UCuAs2 (P4/nmm): calculated and measured properties

Density. In the lab it is 10.04 g/cm³ (tetragonal). Calculations give 9.87 g/cm³ with DFT (r2SCAN) and 10.54 g/cm³ with DFT (PBEsol).

Net moment. In the lab it is 0.318 μB/atom (by magnetic measurements, on a single crystal) and 0.3175 μB (saturation moment per atom, single crystal, magnetisation). Calculations give 0.601 μB/atom with SCAN+rVV10, 0.512 μB/atom with DFT (LDA), 0.549 μB/atom with hybrid DFT (HSE06), 0.552 μB/atom with OFR2, 0.536 μB/atom with HISS, 0.524 μB/atom with AM05, 0.415 μB/atom with PBEsol+SOC, 0.524 μB/atom with optB88-vdW, 0.585 μB/atom with DFT (r2SCAN), 0.368 μB/atom with LDA+SOC and 0.525 μB/atom with DFT (PBEsol).